At the r2SCAN+U+rVV10 level, AuFe2RbCl8 [P-1] shows a splitting between the top valence band and the next same-spin band of 0.05 eV.
At the r2SCAN level, Al3Ag5La2 [P-4m2] shows a La 5d partial density of states at the Fermi level per eV per La atom of 1.38, a La 4f partial density of states at the Fermi level per eV per La atom of 0.10, an Ag 4d partial density of states at the Fermi level per eV per Ag atom of 0.067 and an Al 3p partial density of states at the Fermi level per eV per Al atom of 0.38.
At the HSE06 level, orthorhombic MnEuO3 shows an enthalpy of formation of -2.48 eV per atom.
According to GFN1-xTB (tight binding), Al6P3As2Sb [P-4m2] has an average volume per atom of 21.9 A^3/atom.
According to r2SCAN+rVV10 with HSE06 band edges, a SrZrN2(10-14)/barium zinc fluoride (010) junction has a VBM of SrZrN2 relative to BaZnF4 of 5.57 eV and a CBM of SrZrN2 relative to BaZnF4 of -0.45 eV.
At the r2SCAN+U level, FeTi3V2(PO4)6 [R3] shows a Bader partial charge averaged over Fe sites of 1.60 e, a Bader partial charge averaged over Ti sites of 2.47 e, a Bader partial charge averaged over V sites of 1.66 e, a Bader partial charge averaged over P sites of 3.90 e and a Bader partial charge averaged over O sites of -1.49 e.
At the r2SCAN level, Y4AsS3 [R-3m] shows an enthalpy of formation of -2.16 eV per atom.
According to r2SCAN+rVV10, 2H-WSe2 has a pressure dependence ∂νi/∂P of the highest-frequency vibration of 2.2 cm-1/GPa, a −∂ln ν/∂ln V for the topmost phonon mode of 0.28, a γ_min for phonon modes with ω ≥ 50 cm-1 of 0.16 and a K0 of 39 GPa. In experiments on it, the bulk modulus is 72 GPa.
At the r2SCAN level, HgCuLi2F6 [P2_1/c] shows an unsigned on-site spin magnetic moment (Cu, w/ SOC) of 0.77 μ_B.
According to EAM (force field), NiCo2Zr2 [Immm] has an average volume per atom of 15.1 A^3/atom.
At the PBEsol level, Ta2Si [I4/mcm] (+2.4% biaxial strain in the (110) plane, other dimensions held) shows a calculated energy band gap of 0.00 eV. As measured, unstrained Ta2Si (I4/mcm) has a band gap of 0 eV (metallic, no gap).
According to PBEsol, the neutral V_Pd defect in BiPdTi6 [Pm-3] (32-atom cell) has a near-Fermi-level density of states (DOS, window half-width ≈ 0.4 eV) of 1.232 states/eV per atom.
At the r2SCAN level, TaHfMgN3 [P6_3mc] shows a density of 10.89 g/cm3, a formation energy with respect to competing phases of 35 meV atom⁻¹, a cohesive energy Ec of 6.62 eV per atom and a density of states at the Fermi level of 0.01 per eV per atom.
At the r2SCAN + spin-orbit coupling level, AgCuCdSiSe4 [I-4] (remark: The undoped crystal's own electrons and holes change the coefficient by 10 μV/K or more up to 10¹⁸ per cm³ at 600 K and up to 10¹⁹ at 900 K, and the second set's often at heavier doping and lower temperature too. Those values, of which some even have their sign reversed, hang on the gap, and on giving electrons and holes the same relaxation time. r2SCAN usually makes a gap too narrow. HSE06 gives these bands a gap of 1.32 eV) shows a thermoelectric power of the undoped crystal parallel to the a axis at 600 K of -410 μV/K, a thermoelectric power of the undoped crystal parallel to the a axis at 900 K of -270 μV/K, a Seebeck coefficient Sc of the undoped material at 600 K of -411 μV/K and a Seebeck coefficient Sc of the undoped material at 900 K of -277 μV/K.
According to GW (G0W0 from r2SCAN), Fe4NiMgO8 [C2/m] has a calculated energy band gap of 1.97 eV. In experiments on Fe4NiMgO8 (alloy, Fd-3m), the band gap is 1.92 eV (nanostructure, UV-visible spectroscopy).
At the r2SCAN+rVV10 level, SnBa2As2 [P2_1/c] shows a hole effective mass along [101] of 0.93 m₀, a hole mass along the b-axis of 1.3 m₀ and a hole mass mh at 8 degrees from [10−1] of 1.5 m₀.